We ran DFT-r2SCAN on indium oxide chloride in Pmmn and found that its E_form is -1.66 eV/atom.
When palladium(II) selenite in C2/m is calculated with r2SCAN+rVV10, the mass density is 5.34 g/cm^3, the energy above the convex hull of competing phases is 7 meV/atom and the cohesion energy is 3.84 eV/atom.
When Cu2BeSiSe4 in I-42m is calculated with DFT-r2SCAN, the G is 36.5 GPa and the Young's modulus is 94.4 GPa.
We ran DFT-r2SCAN on Cs4Na3Ac7O14 in R3m (remark: without LO-TO splitting) and found that its maximum zone-center phonon frequency (no LO-TO splitting) is 412 1/cm.
When ZnNiO2 in Fd-3m is calculated with r2SCAN+U, the highest magnetic moment on any atom is 1.69 μ_B, the magnetization is 0.00 T and the lowest energy among non-FM spin configurations, referenced to FM is -5 meV per magnetic atom.
When SrGaAl in Pnma is calculated with r2SCAN, from the optical spectrum, the free-carrier plasma energy is 2.19 eV.
When fcc metallic silver is calculated with GFN1-xTB (tight binding), the average volume per atom is 18.9 Å³/atom. Experiment gives it a volume of 16.87 Å³/atom (diffraction).
When BaPd2Si2 in P4/nmm is calculated with DFT-r2SCAN, the mass density is 6.46 g/cm^3, the cohesion energy is 4.57 eV/atom and the total density of states (TDOS) at EF is 0.46 per eV per atom.
When Mn2SeS in Pmmn is calculated with a study of an altermagnet's splitting in HSE06 (with r2SCAN+rVV10's k-mesh correction), the average altermagnetic spin splitting (HSE06) is 0.215 eV.
We ran r2SCAN+U on Ba2BiFeO6 in R-3m and found that its E_form is -2.13 eV/atom.
When HfSiO4 in Cmmm (-1% biaxial strain in the (001) plane) is calculated with DFT-PBE, the maximum distance from Hf to its first-shell neighbors is 2.085 angstrom and the lattice strain Δd/d0 of the (001) planes is 0.665 %.
We ran PBE0@PBE on CaMg2Sb2 in P-3m1 (-1.5% biaxial strain in the (0001) plane, other dimensions held) and found that its theoretical minimum direct energy gap is 2.886 eV.
We ran DFT-PBE on ZrTiSn in I4/mmm and found that its theoretical VBM–CBM gap is 0.00 eV.
When RbKTa2O6 in Cm is calculated with PBE0, the magnetic moment per atom is 0.00 Bohr magnetons per atom.
When KYS2 in R-3m (+1.5% biaxial strain in the (0001) plane) is calculated with DFT-PBEsol, the average volume per atom is 25.5 Å³/atom. As measured, unstrained KYS2 (R-3m) has a volume of 25.54 Å³/atom (293 K, diffraction).
We ran PET-OMAD-S (machine-learned potential) on Sr3SnTe4 in Pm-3m (remark: doubtful: the cell and its end members may not have kept one structure) and found that its energy of mixing ΔE_mix (reference states: SnTe and SrTe, both in space group Fm-3m) is 15.06 meV/atom.
We ran DFT-r2SCAN on TiTc2Ga in P4/mmm (remark: the magnetic order is undecided) and found that its magnetic moment per atom is 0.00 Bohr magnetons per atom.
We ran r2SCAN+rVV10 on Tl2TiO3 in Pnma and found that its mass density is 7.50 g/cm^3, its energy above the convex hull of competing phases is -33 meV/atom and its cohesion energy is 5.12 eV/atom.
When BaIn2Te4 in Cccm is calculated with DFT-r2SCAN, the mass density is 5.33 g/cm^3, the energy above the convex hull of competing phases is -56 meV/atom and the cohesion energy is 3.26 eV/atom.
We ran DFT-r2SCAN on TaSb in Pnma and found that its mass density is 11.84 g/cm^3, its cohesion energy is 5.36 eV/atom and its total density of states (TDOS) at EF is 0.335 per eV per atom.
We ran HSE06 multiphonon capture (equal parabolas, linear coupling) plus radiative capture on an impurity atom of carbon in the Ga32In4N36 lattice and found that its log₁₀ of the hole capture coefficient Cp is -5.48 cm³/s.
When Ba3AsI3 in P213 is calculated with r2SCAN+rVV10, the E_form is -1.84 eV/atom.
When InGa3Sb4 in P-4m2 is calculated with DFT-HSE06, the theoretical VBM–CBM gap is 0.48 eV. Experimentally, Ga0.75In0.25Sb (alloy, F-43m) has a band gap of 0.5 eV (polycrystal, 300 K, electrical and optical).
We ran r2SCAN+D4 on Zr2Te5S in Pm and found that its average volume per atom is 29.3 Å³/atom.
When (NO2F)(ClF5) in Cmc21 is calculated with DFT-HSE06, the theoretical VBM–CBM gap is 5.23 eV.
When Ti4GaC3 MAX phase is calculated with DFT-r2SCAN, the average volume per atom is 11.9 Å³/atom.
When GaAlN2 in P4/mmm (at 10 GPa) is calculated with GW (G₀W₀@PBEsol), the theoretical VBM–CBM gap is 2.70 eV.
We ran DFT-r2SCAN on Cs2UO2I4 in C2/m and found that its E_form is -2.04 eV/atom.
We ran DFT (LDA) on the (010) facet of FeNiB2 in P21/m (4.5 Å film) (remark: doubtful) and found that its work function Φ is 5.43 eV.
When AuCu3-type YIn3 (-3% biaxial strain in the (001) plane) is calculated with DFT-r2SCAN, the electronic density of states near the Fermi level (within about 0.2 eV) is 0.450 states/eV per atom, the polarization-averaged intraband plasma energy is 6.444 eV, the bare in-plane plasma frequency ωp,ab is 6.673 eV, the intraband plasma frequency ωp (E ∥ c) is 5.962 eV, the direction-averaged resistivity scaling figure of merit (ρ0λ) is 11.64 10⁻¹⁶ Ω m² and the bulk resistivity × MFP, basal plane is 10.77 10⁻¹⁶ Ω m².
We ran r2SCAN+rVV10 on rubidium hydroselenide in R3m and found that its magnetic moment per atom is 0.00 Bohr magnetons per atom.
When HfWSi in P3m1 is calculated with DFT-PBEsol, the electronic density of states near the Fermi level (within about 0.2 eV) is 0.477 states/eV per atom, the ⟨vF⟩ is 3.563 10⁵ m/s, the G_Hill is 36.85 GPa, the polycrystalline Young's modulus (Hill) is 102.9 GPa, the c11 is 213.0 GPa and the c12 is 117.8 GPa.